Simulation summary

Task: estimate the r2SCAN meta-GGA result for Y₃Ga₅ intermetallic [Cmcm].
Answer: colour CIELAB (L*) 76, colour CIELAB (a*) 1, colour CIELAB (b*) 1 and colour CIELAB (C*) 2

Task: estimate the r2SCAN meta-GGA result for the (0001) surface of Ti2TaMo2 [R-3m] (9.2 Å film).
Answer: work function 3.61 eV

Task: estimate the optB86b-vdW result for Li₂Pd intermetallic [R-3m].
Answer: volume 15.3 Å³ per atom
Measurements on Li2Pd (P6/mmm) find a volume of 14.09 Å³/atom (diffraction).

Task: estimate the r2SCAN+U result for the iron titanium oxide Fe₄Ti₂O₉ [Cc].
Answer: electron mass (along a) 7.0 m_e and electron mass (along b) 25 m_e

Q: What does PET-OMat-S (machine-learned potential) give for ZrTiO4 [Pc] (on the lattice of HfZrO4)?
A: The lowest optical phonon at the zone centre (negative if imaginary) is 84.48 cm⁻¹.

Q: What does HSE06 hybrid DFT give for Cd2SnSe3 [P-3m1] (remark: doubtful: it includes the strain energy of another functional's geometry)?
A: The formation energy is -0.53 eV per atom.

Task: estimate the HSE06 hybrid DFT result for LaY5Sb6 [C2/m] (remark: doubtful: it includes the strain energy of another functional's geometry).
Answer: formation energy -1.42 eV per atom

Task: estimate the r2SCAN+SOC result for free holes in lutetium tantalum oxide LuTa₃O₉ [P2₁/m].
Answer: highest power factor over relaxation time (600 K) 30 ×10¹⁰ W/(m K² s) and highest power factor over relaxation time (900 K) 29 ×10¹⁰ W/(m K² s)

Q: What does r2SCAN+rVV10 give for SbAs₃Te₆ [P2₁/m]?
A: The shear modulus is 9 GPa and the Young's modulus is 23 GPa.

Task: estimate the r2SCAN+rVV10 result for PbF3 [Fm-3m].
Answer: magnetic moment 0.22 μB per atom

Task: estimate the r2SCAN+U result for the calcium manganese oxide Ca₂MnO₄ [I4/mmm].
Answer: gap slope with pressure 30.3 meV/GPa, calculated gap slope with log volume -4.81 eV, calculated least direct gap slope with log volume -4.81 eV, log moment slope with log volume 0.40 and hydrostatic bulk modulus 159 GPa

Task: estimate the r2SCAN meta-GGA result for K20NaGe5O4 [F-43m].
Answer: least plasma energy over polarisations 1.64 eV, ratio of the second-greatest to the greatest of the three principal plasma energies 1, share of sunlight that a flat surface absorbs 59 %, transmittance of daylight through a film 10 nm thick 78 %, plasmonic quality −ε1/ε2 at 633 nm 0.41 and reflectance at 633 nm 34 %

Task: estimate the r2SCAN meta-GGA result for CaMgIn6 [P-6m2].
Answer: states at the Fermi level 0.45 per eV per atom

Task: estimate the HSE12s result for MgPt₅Al₄ intermetallic [P4/mmm].
Answer: density of states within about 0.2 eV of the Fermi level 0.295 states/eV per atom

Q: What does optB88-vdW give for HgZn3STe3 [R3m]?
A: The volume is 28.6 Å³ per atom.

Q: What does r2SCAN meta-GGA give for the (100) surface of MgY₂Cu₂ intermetallic [P4/mbm] (11.4 Å film)?
A: The surface energy is 1.32 J/m².

Task: estimate the GGA-PBEsol result for NaLi3O2 [Pn-3m] (remark: doubtful: the cell and its end members may not have kept one structure).
Answer: energy of mixing from Li2O and Na2O in the Fm-3m structure 138.9 meV/atom

Q: What does r2SCAN meta-GGA give for ScHfFeCo intermetallic [F-43m]?
A: The reflectance (450 nm) is 49 %, the reflectance (550 nm) is 48 %, the reflectance (633 nm) is 53 % and the reflectance (650 nm) is 54 %.

Q: What does r2SCAN meta-GGA give for a neutral Se-site vacancy (VSe) in PdSbSe [P2₁3] (Se-rich)?
A: The unrelaxed formation energy is 2.03 eV and the change of net moment is 0.0 μB.

Task: estimate the GFN1-xTB (tight binding) result for rhombohedral BN (+1.5% shear strain between [1-100] and [11-20]) (remark: doubtful).
Answer: hole mass (harmonic mean over directions) 1.290 m_e

Q: What does HSE06 hybrid DFT give for O incorporated on the F sublattice (OF) in calcium bismuth fluoride Ca₅Bi₃F [I4/mcm]?
A: The transition level above valence band (0/-1) is 0.00 eV and the transition level below conduction band (0/-1) is 0.42 eV.

Task: estimate the r2SCAN meta-GGA result for a dilute Mo impurity in hafnium aluminum carbide Hf₃Al₃C₅ [P6₃/mmc] (remark: it replaces Hf).
Answer: heat of solution at saturation 0.56 eV and change of volume -4.5 Å³ per solute atom

Q: What does r2SCAN+D3(BJ) give for the sodium cadmium tin sulfide Na₂CdSnS₄ [I-4] (+2.25% shear strain between [110] and [001])?
A: The calculated band gap is 2.44 eV.

Q: What does r2SCAN meta-GGA give for Sr₂Au₃Ga₄Sn intermetallic [P-4m2]?
A: The unscreened plasma energy of free electrons is 5.01 eV, the least unscreened plasma energy over polarisations is 3.68 eV, the lowest plasmon is 12.46 eV, the plasmonic quality −ε1/ε2 at 633 nm is 0.40, the sunlight absorbed by an opaque piece is 35 % and the daylight through a 10 nm film is 28 %.

Q: What does r2SCAN with HSE06 band edges give for interstitial O in MgCd3O4 [P-43m]?
A: The zero phonon line (hole capture at charge 0) is 0.92 eV, the relaxation energy (hole capture at charge 0) is 0.40 eV, the classical barrier to nonradiative capture (hole capture at charge 0) is 0.16 eV and the emission peak if radiative (hole capture at charge 0) is 0.51 eV.

Task: estimate the r2SCAN meta-GGA result for cuspidine-type Ga₂Gd₄O₉ (at 600 K).
Answer: cubic forces at classical thermal displacements percent of harmonic 22, four phonon percent of heat carrying phonons scattering 15 and tunnelling percent of conductivity 42

Task: estimate the HSE06+SOC result for HgSbAs [R3m].
Answer: undoped carriers of each sign (300 K) 6.4e+20 per cm³, undoped carriers of each sign (600 K) 6.6e+20 per cm³ and undoped carriers of each sign (900 K) 7e+20 per cm³

Q: What does r2SCAN+U give for the actinium nickel oxide Ac₂NiO₄ [I4/mmm]?
A: The hole mass (in the ab plane) is 0.68 m_e.

Q: What does r2SCAN meta-GGA give for the (312) surface of zirconium germanide Zr₂Ge [I4/mcm]?
A: The surface energy is 1.99 J/m².

Q: What does r2SCAN+U give for orthorhombic CrTbO₃ (remark: 4f levels left out)?
A: The energy above hull is 0.0 meV/atom, the density is 7.81 g/cm³ and the net moment without 4f moments is 0.00 μB per formula unit.

Q: What does PBE0 give for AgSc2AsSe2 [I-4m2]?
A: The volume is 28.0 Å³ per atom.

Task: estimate the r2SCAN meta-GGA result for the potassium copper antimonide K₄CuSb₃ [I2₁2₁2₁].
Answer: magnetic moment 0.00 μB per atom